First-principles data

- Nb4W2Mo3 [P-3m1], +0.5% biaxial strain in the (0001) plane: DFT (PBEsol) volume 16.3 Å³/atom
- Al₂BaAs₂ [P2₁/c]: r²SCAN + SOC (remark: The undoped crystal's own electrons and holes change the coefficient by 10 μV/K or more up to 10¹⁸ per cm³ at 900 K, and the second set's often at heavier doping and lower temperature too. Those values hang on the gap, and on giving electrons and holes the same relaxation time. r2SCAN usually makes a gap too narrow. HSE06 gives these bands a gap of 1.51 eV) undoped conductivity over relaxation time (600 K) 3.7e-05 ×10¹⁸ per Ω m s, undoped conductivity over relaxation time (900 K) 0.0041 ×10¹⁸ per Ω m s
- MnSnO4 [I-4m2]: r²SCAN+U sizes of spin moments (with spin-orbit coupling, Mn) 2.69 μB, net spin moment (with spin-orbit coupling) 3.01 μB per formula unit
- PdMgY₂O₆ [R-3]: HSE06 hybrid DFT calculated least direct gap 3.70 eV, calculated band gap with spin-orbit coupling 3.71 eV
- NbNaCs₂Se₄ [I-42m]: r2SCAN meta-GGA energy of formation -1.29 eV/atom
- Tm₅HoN₆ [C2/m]: r2SCAN meta-GGA (remark: 4f levels left out) energy above hull 4 meV/atom, density 10.98 g/cm³
- AgAlS₂ (silver aluminium sulfide) [P3m1]: HSE06 hybrid DFT lowest optical phonon at the zone centre (negative if imaginary) 32.31 cm⁻¹
- ZnHfPN [R-3m]: r2SCAN meta-GGA electrons per atom (filled shells, Hf 5d) 2.1, band centre from the valence band top (filled shells, Hf 5d) -4.66 eV, electrons per atom (filled shells, Zn 3d) 10, band centre from the valence band top (filled shells, Zn 3d) -8.03 eV, electrons per atom (filled shells, P 3p) 4.5, band centre from the valence band top (filled shells, P 3p) -3.61 eV
- MnTlRbSe₂ [C2/m]: r²SCAN+rVV10 shifted to the HSE06 gap refractive index at long wavelengths 2.34, electronic permittivity 5.45, refractive index at 589 nm 2.53, birefringence at long wavelengths 0.121, birefringence at 589 nm 0.203, onset of direct absorption at 1 per μm 2.61 eV
- V5WMo6 [Immm]: r2SCAN meta-GGA wavelength (dip in reflectance) 400 nm, reflectance (dip in reflectance) 54 %
- C₁₁H₉N₃O [P-1]: r²SCAN+rVV10 nearest neighbours (H–N) 1.02 Å, nearest neighbours (C–H) 1.08 Å, nearest neighbours (C–O) 1.23 Å, nearest neighbours (C–N) 1.33 Å
- Ba₂PdP₂O₈ [C2/m], calculated at 600 K: r2SCAN meta-GGA median free path (heat carriers) 16 nm, median speed (heat carriers) 2.5 km/s, median lifetime (heat carriers) 5.6 ps
- TlAgHgS2 [C2/m]: HSE06 hybrid DFT calculated least direct gap 1.32 eV, calculated band gap with spin-orbit coupling 1.00 eV, calculated least direct gap with spin-orbit coupling 1.28 eV
- SO₂ (sulphur dioxide) [P1], external pressure of 1 GPa: r²SCAN+D3(BJ) lowest optical phonon at the zone centre (negative if imaginary) 73.26 cm⁻¹
- MoOSeCl₇ [P-1]: r²SCAN+U+rVV10 electron mass (at 20° from [10−1]) 8.3 m_e, electron mass (at 7° from b) 17 m_e, electron mass (at 9° from [101]) 22 m_e
- zinc blende gallium antimonide: r2SCAN meta-GGA volume 28.8 Å³/atom
- Fe₂LiCsCl₆ [P1]: r²SCAN+U+rVV10 mean electron mass 50.00 m_e
- Cr2P [Pnnm], (110) surface: r2SCAN meta-GGA surface energy 1.61 J/m2
- ZnCuP₂O₇ [P-1]: r²SCAN+U field gradient Vzz (Cu) -17.8 ×10²¹ V/m², field gradient's asymmetry (Cu) 0.35, quadrupole coupling size (Cu) 94.5 MHz, highest NQR line (Cu) 48.2 MHz, field gradient Vzz (Zn) 4.68 ×10²¹ V/m², field gradient's asymmetry (Zn) 0.50
- SnCsF₅ [P4/mmm]: HSE06 hybrid DFT calculated band gap 7.08 eV
- Zn₂Mg₆N [P4/mmm]: DFT (PBEsol) density of states within about 0.2 eV of the Fermi level 0.287 states/eV per atom, shear modulus (Hill average) 41.10 GPa, Young's modulus (Hill average) 99.67 GPa, elastic constant C11 102.0 GPa, elastic constant C12 41.17 GPa, elastic constant C13 36.84 GPa
- AlCdCl₄ [P-1]: r²SCAN+rVV10 mean phonon frequency (Cd) 82 cm-1, mean phonon frequency (Al) 363 cm-1, mean phonon frequency (Cl) 172 cm-1
- L12 trinickel aluminide: r²SCANh bulk modulus 200 GPa; vs measured: bulk modulus = 171 GPa
- Pu₂SrRb₂O₇ [I4/mmm]: r2SCAN meta-GGA energy above hull 25 meV/atom, cohesive energy 5.28 eV/atom, density 6.81 g/cm³
- PuCdKCl₆ [P-31c]: r²SCAN+U net moment 0.56 μB/atom
- InGa3Se4 [P63mc], at 600 K: r²SCAN+rVV10 median speed (heat carriers along the worst direction) 1.3 km/s, median lifetime (heat carriers along the worst direction) 36 ps
- Pt₃Ti₂Sc [P2/m]: r2SCAN meta-GGA calculated band gap with spin-orbit coupling 0.00 eV
- MnLaFrSe₃ [Cmcm]: r²SCAN+rVV10 distance to the next valence band of its spin 0.00 eV
- BaGd2O4 [Pnma], Ba 3d5/2 core level: HSE06 hybrid DFT binding energy from the valence band top 773.22 eV
- NiInSb [F-43m], neutral In vacancy defect, supercell size: 24 atoms, reference: pure elements: MACE-MPA-0 (machine-learned potential) defect formation energy 0.55 eV
- alpha-lithium gallate [R-3m]: r2SCAN meta-GGA energy above hull 38 meV/atom, cohesive energy 4.70 eV/atom, density 5.13 g/cm³; vs measured: LiGaO2 (orthorhombic, class 2mm, Pna21): density = 4.19 g/cm³
- A15 vanadium-gallium, -3% (001) biaxial strain: DFT (PBEsol) volume 12.9 Å³/atom